First-principles data

crystal; space group; system; functional; remark; result; observed
CuBSeS; Pna2_1, #33; -; HSE06; -; theoretical band gap 2.86 eV; -
α-tin; -; -; PBE+D3(BJ); -; density of states within about 0.2 eV of the Fermi level 0.064 states/eV per atom; -
Cu2ZnTcO6 (copper zinc technetium oxide); P-1, #2; -; r2SCAN; -; energy of formation -1.18 eV/atom; -
tetragonal lanthanum vanadate; -; -; LDA; -; volume 14.5 Å³/atom; LaVO4 (P21/c): volume = 13.90 Å³/atom (293 K, diffraction)
chromium(II) fluoride (CrF2); Immm, #71; -; r2SCAN+U; the magnetic order is undecided; net moment 0.00 μB/atom; -
KLiBe2F6 (potassium lithium beryllium fluoride); C2/m, #12; -; a learned potential, on a structure that the potential relaxed and DFT didn't; -; "volume by a learned potential, on a structure that it relaxed and DFT didn't 15.84 Å³ per atom; formation energy by a learned potential, on a structure that it relaxed and DFT didn't -3.373 eV per atom; energy above rivals by a learned potential, on a structure that it relaxed and DFT didn't 67 meV per atom"; -
anti-CdCl2-type cesium oxide; -; at 4.5 GPa; PET-OMAD-S (machine-learned potential); -; lowest optical phonon at the zone centre (negative if imaginary) 58.51 cm⁻¹; -
Rb3(NO2)I2; P1, #1; -; r2SCAN+rVV10; -; volume 34.4 Å³/atom; -
δ-tantalum nitride; -; compare: structure; LDA; -; "volume in LDA 10.28 Å³ per atom; formation energy in LDA -1.260 eV per atom"; "TaN (P6/mmm): volume = 11.31 Å³/atom (diffraction); TaN (phase not stated): formation enthalpy = -252.4 kJ/mol, or -1.308 eV/atom (298 K)"
β-lithium aluminide; Fd-3m, #227; -; RPBE; -; "density of states within about 0.2 eV of the Fermi level 0.176 states/eV per atom; mean Fermi velocity 5.509 10⁵ m/s"; -
Li2HfI6 (lithium hafnium iodide); P312, #149; -; r2SCAN+rVV10; -; net moment 0.00 μB/atom; -
Cu2MnCl4 (copper manganese chloride); Cmmm, #65; -; r2SCAN; -; net moment 0.00 μB/atom; -
GaCrO2 (gallium chromium oxide); R-3m, #166; -; r2SCAN+U; -; theoretical band gap 0.00 eV; -
CaCo2O4 (calcium cobalt oxide); C2/c, #15; -; PBE; not the ground state; energy of formation -1.49 eV/atom; -
PrSiB3; I-4m2, #119; nonmagnetic calculation; PBE; -; energy of formation -0.49 eV/atom; -
TiMn2Si6 (titanium manganese silicide); C222, #21; nonmagnetic calculation; r2SCAN; -; bulk modulus 191 GPa; -
LiCo2AuO4 (lithium cobalt gold oxide); P-3m1, #164; -; r2SCAN+U; -; energy of formation -1.28 eV/atom; -
ordered Zr0.75Ti0.25O2; I-42m, #121; -; r2SCAN; -; "density 5.61 g/cm³; energy above competing phases 22 meV/atom; cohesive energy 7.32 eV/atom"; -
Heusler YbAu2In; -; -; r2SCAN; -; volume 20.9 Å³/atom; volume = 20.18 Å³/atom (diffraction)
titanium(III) oxide (Ti2O3); Immm, #71; double counting: fixed, kelvin: 600; PBEsol+DMFT at 600 K with a fixed double counting; -; magnetic ions' share of the states at the poorer edge of the gap by DMFT, taken as 0 if there is no gap or a wide band sets it 0.0 %; -
B2 nickel monoaluminide; -; -; r2SCAN; -; "density of states within about 0.2 eV of the Fermi level 0.404 states/eV per atom; mean Fermi velocity 7.158 10⁵ m/s"; -
ZrTiNbN3; Imm2; (010) surface, 6.6 Å film; PBEsol; -; theoretical band gap 0.00 eV; -
Th-Ga compound ThGa; Pnma, #62; -; r2SCAN; -; density of states within about 0.4 eV of the Fermi level 0.825 states/eV per atom; -
gamma′-GaSe; R-3m; -; r2SCAN+D4; -; "density-of-states mass of the electrons 0.15 mₑ; electrons' least distance to the next band, among the states near their edge 1.23 eV; electron mass in the lightest direction 0.15 mₑ; electron mass in the heaviest direction 0.18 mₑ; electrons' distance to the next band at their edge 1.29 eV; density-of-states mass of the holes 0.71 mₑ"; GaSe (hexagonal, P63/mmc): electron mass = 0.5 m_e (in the basal plane)
KLiNiF6 (potassium lithium nickel fluoride); F-43m, #216; -; r2SCAN+U; -; energy of formation -2.33 eV/atom; -
ordered Cd0.5Zn0.5Se; P-4m2, #115; -; LDA; -; hole mass (harmonic mean over directions) 0.152 m_e; -
Pd-In compound PdIn; Pm-3m, #221; -; r2SCAN; -; "density 10.54 g/cm³; energy above competing phases 6 meV/atom; cohesive energy 3.82 eV/atom; states at Fermi level 0.31 per eV per atom"; -
Hf4CP4; I4/mmm, #139; -; PET-OMat-S+D3(BJ) (machine-learned potential); doubtful: the cell is unstable against strain in DFT; "elastic constant C44 2.69 GPa; Poisson's ratio (Hill average) 0.428"; -
CdCrO4; Cmcm; -; r2SCAN+rVV10; -; energy of formation -1.73 eV/atom; -
diaspore-type Fe(OH)F; -; -; r2SCAN; -; volume 9.8 Å³/atom; -
LiCu3S8; R-3; -; r2SCAN, from the optical spectrum; -; plasma energy of the free electrons 3.69 eV; -
TiRuO4; Pbcn; -; r2SCAN+U; -; "density 5.64 g/cm³; energy above competing phases 45 meV/atom"; -